Hg8SSe7 in P3m1 was studied in Stillinger-Weber (force field), where its mean atomic volume equals 27.7 Å³ per atom. Within PBEsol, CuAgZnTiS4 in I-4 is found to have a mean atomic volume of 19.6 Å³ per atom. Within r2SCAN+rVV10, LaPrBr5 in P21/m is found to have a mean atomic volume of 31.5 Å³ per atom. Within r2SCAN, RaOsO3 in P63/mmc is found to have a mean atomic volume of 14.3 Å³ per atom. the potassium niobium vanadium sulfide K2NbVS4 in P-6m2 was studied in r2SCAN, where its mean atomic volume equals 19.4 Å³ per atom. Within r2SCAN, Ag2ZnIn intermetallic in Cmmm is found to have a mean atomic volume of 17.9 Å³ per atom. BiRuO3(OH)2 in Cc was studied in r2SCAN, where its mean atomic volume equals 10.8 Å³ per atom. Within r2SCAN, CaLa3C in P21/c is found to have a mean atomic volume of 33.5 Å³ per atom. the praseodymium zinc manganese nitride PrZn3MnN4 in Pm was studied in r2SCAN, where its mean atomic volume equals 12.4 Å³ per atom. Within r2SCAN, Au3SbSe4 in I-42m is found to have a mean atomic volume of 27.0 Å³ per atom. Within PBEsol, Fe5CoAl3Si3 in Imm2 is found to have a mean atomic volume of 10.7 Å³ per atom. Within PBEsol, calcium zirconate (CaZrO3) in P4/mbm is found to have a mean atomic volume of 13.1 Å³ per atom. As measured, CaZrO3 (Pm-3m) has a volume of 12.99 Å³/atom (diffraction). GaAlB2P4 in Cm was studied in r2SCAN+D3(BJ)-ATM, where its mean atomic volume equals 15.5 Å³ per atom. Within r2SCAN, BaY2S3 in P-3m1 is found to have a mean atomic volume of 24.2 Å³ per atom. Within r2SCAN+rVV10, manganese bromide (MnBr2) in P-3m1 is found to have a mean atomic volume of 26.5 Å³ per atom. the cesium silver cadmium chloride Cs2Ag2CdCl6 in R-3m was studied in r2SCAN+rVV10, where its mean atomic volume equals 30.1 Å³ per atom. Within r2SCAN, RhIrAl4 intermetallic in C2/m is found to have a mean atomic volume of 14.0 Å³ per atom. chalcopyrite beryllium silicon nitride ((100) in-plane biaxial strain of -1.5%) was studied in PBEsol, where its mean atomic volume equals 8.2 Å³ per atom. In experiments on unstrained BeSiN2 (Pna21), the volume is 8.36 Å³/atom (diffraction). Ca8B3N8 in C2/m was studied in r2SCAN, where its mean atomic volume equals 14.4 Å³ per atom. the tantalum zirconium titanium nitride TaZr4TiN6 in P4mm was studied in PET-OMat-S (machine-learned potential), where its mean atomic volume equals 11.5 Å³ per atom. Within SCAN+rVV10, ScIr2Ga intermetallic in Fm-3m is found to have a mean atomic volume of 14.6 Å³ per atom. Within PBEsol, Mg2SeTe in R3m is found to have a mean atomic volume of 29.6 Å³ per atom. Within PET-OMat-S (machine-learned potential), Ga2BP3 in P3m1 (+2.4% uniaxial strain along [0001]) is found to have a mean atomic volume of 17.9 Å³ per atom. Ga2In2BN5 in Imm2 was studied in AM05, where its mean atomic volume equals 11.5 Å³ per atom. Within r2SCAN, TiV2Cr intermetallic in P4/mmm is found to have a mean atomic volume of 14.2 Å³ per atom. Ti2VZn in P4/mmm was studied in r2SCAN, where its mean atomic volume equals 15.7 Å³ per atom. the cadmium aluminum indium sulfide CdAlInS4 in I-4 was studied in PBEsol, where its mean atomic volume equals 23.5 Å³ per atom. ErPdSn intermetallic in Pnma was studied in r2SCAN, where its mean atomic volume equals 21.5 Å³ per atom. the tin silicide Sn2Si in C2/c was studied in r2SCAN, where its mean atomic volume equals 30.4 Å³ per atom. Within r2SCAN, Pb5MgTi2Nb2O15 in Cm is found to have a mean atomic volume of 13.2 Å³ per atom. Within HSE06, Fe4HfSi3 in P4/mmm is found to have a mean atomic volume of 11.2 Å³ per atom. In3Al2P3As2 in R3m ((0001) in-plane biaxial strain of -3.6%) was studied in PET-OMat-S+D3(BJ) (machine-learned potential), where its mean atomic volume equals 23.2 Å³ per atom.